compound & symmetry & case & experiment & theory & average volume per atom [Å³/atom] \\
\hline
tetragonal Cu₂RbSb₂ & #139 & - & - & DFT (r2SCAN) & 24.1 \\
rhombohedral SnCrSe₃ & #148 & - & - & DFT (r2SCAN) & 23.8 \\
monoclinic Bi₃GaIn₂ & #8 & - & - & PET-OMAD-S (machine-learned potential) & 27.9 \\
cubic PdRuHf₂ & #225 & - & - & DFT (PBEsol) & 17.1 \\
Sr2CaUO6 & P21/c & - & - & DFT (r2SCAN) & 15.2 \\
C5H8Cl8V2O5 & P21/c & - & - & r2SCAN+D3(BJ) & 15.0 \\
ScMgCu4 & F-43m & - & - & DFT (r2SCAN) & 14.3 \\
monoclinic GaY₂LaO₆ & #4 & - & - & DFT (r2SCAN) & 13.0 \\
In3AlGaP5 & C2221 & - & - & GFN1-xTB (tight binding) & 24.4 \\
tetragonal CdRb₂F₄ & #139 & -0.8% biaxial strain in the (001) plane & - & DFT (PBEsol) & 19.0 \\
tetragonal Ru₂CeAs₂ & #139 & - & - & DFT (PBEsol) & 17.5 \\
trigonal ZnGeTeO₆ & #149 & - & - & DFT (r2SCAN) & 10.8 \\
cubic PtRuZrSc & #216 & - & - & PET-OMat-S (machine-learned potential) & 17.7 \\
Cu6AlGe & P-6m2 & - & - & SevenNet-0 (machine-learned potential) & 12.6 \\
trigonal ordered Sn₀.₆Ge₀.₄S₂ & #164 & - & - & r2SCAN+rVV10 & 21.8 \\
cubic NH₃ (azane) & #198 & - & - & r2SCAN+rVV10 & 7.3 \\
fluorite-type mercury difluoride & - & - & volume = 14.17 Å³/atom (diffraction) & vdW-DF2 & 15.7 \\
VRh & Cmmm & - & VRh (P4/mmm): volume = 13.58 Å³/atom (diffraction) & hybrid DFT (HSE06) & 13.2 \\
rhombohedral SnCd₃Br₈ & #166 & - & - & r2SCAN+rVV10 & 30.1 \\
tetragonal ZnFe₅Nb₄ & #123 & - & - & DFT (r2SCAN) & 14.2 \\
tetragonal ZrScN₂ & #123 & -1% uniaxial strain along [110] & - & DFT (r2SCAN) & 11.6 \\
Ag2AuTlTiS4 & P-42m & - & - & DFT (r2SCAN) & 25.6 \\
monoclinic OsCuRaO₅ & #15 & - & - & r2SCAN+U & 14.2 \\
MnCoAs & P-62m & - & - & DFT (r2SCAN) & 13.2 \\